We ran r2SCAN on Pd4Pt4Al (I4/mmm) and found that its mean Bader basin volume (Pd) is 14.9 Å³, its mean Bader basin volume (Pt) is 17.0 Å³ and its mean Bader basin volume (Al) is 5.7 Å³.
When B4 Cu1 Li6 O10 (P$\bar{1}$, triclinic) (at T = 300 K) is calculated with r2SCAN, the frequency below which heat is carried in 100 nm grains (50%) is 89 cm-1 and the frequency below which heat is carried in 100 nm grains (90%) is 270 cm-1.
We ran r²SCAN with HSE06 band edges on V$_\text{S}$ in F1 S1 Tb1 (P4/nmm, tetragonal) (growth conditions giving the lowest defect formation energy) (remark: further charges may be stable) and found that its formation energy with Fermi level at valence band top (charge +2) is -2.93 eV and its formation energy with Fermi level at valence band top (charge +1) is -0.96 eV.
When AlGeTe (R-3m) (scheme: MBD-FI, parts: layers) is calculated with the tool for HSE06 with many-body dispersion, the exfoliation energy in HSE06 without a dispersion term is -1.2 meV/Å².
When Hf2AlSi2 (Immm) is calculated with OFR2 (remark: doubtful: it includes the strain energy of another functional's geometry), the formation energy is -0.64 eV per atom.
When Mg3 Se5 Te1 Zn3 (C2/m, monoclinic) is calculated with HSE06, the theoretical band gap is 0.37 eV.
When a neutral Mo-on-V antisite in V2WMoS8 (P-6m2) (36-atom cell) is calculated with PBEsol, the density of states within about 0.4 eV of the Fermi level is 0.379 states/eV per atom, the net spin moment of the cell is 0.000 μB and the largest spin moment on one atom is 0.000 μB.
We ran DD-RSH-CAM on Ag2 B1 Ga1 Se4 (I$\bar{4}$, tetragonal) and found that its theoretical widest gap near the Fermi level is 2.101 eV and its theoretical gap between filled and empty levels is 2.101 eV.
When Ba1 Ge1 S3 (P2$_{1}$/c, monoclinic) is calculated with r²SCAN+rVV10, the formation energy is -1.35 eV per atom.
When Mg$_{2}$Ta$_{2}$O$_{7}$ (magnesium tantalum oxide) (C2/m, monoclinic) is calculated with r2SCAN, the static dielectric constant is 13.9.
When Co$_{2}$NiGaN (cobalt nickel gallium nitride) (P4/mmm, tetragonal) is calculated with r2SCAN, the theoretical band gap is 0.00 eV.
When Ac$_{2}$O$_{3}$ (actinium oxide) (P$\bar{3}$m1, trigonal) is calculated with r2SCAN, the volume is 18.3 Å³ per atom. Measurements on Ac2O3 (P-3m1) find a volume of 18.16 Å³/atom (diffraction).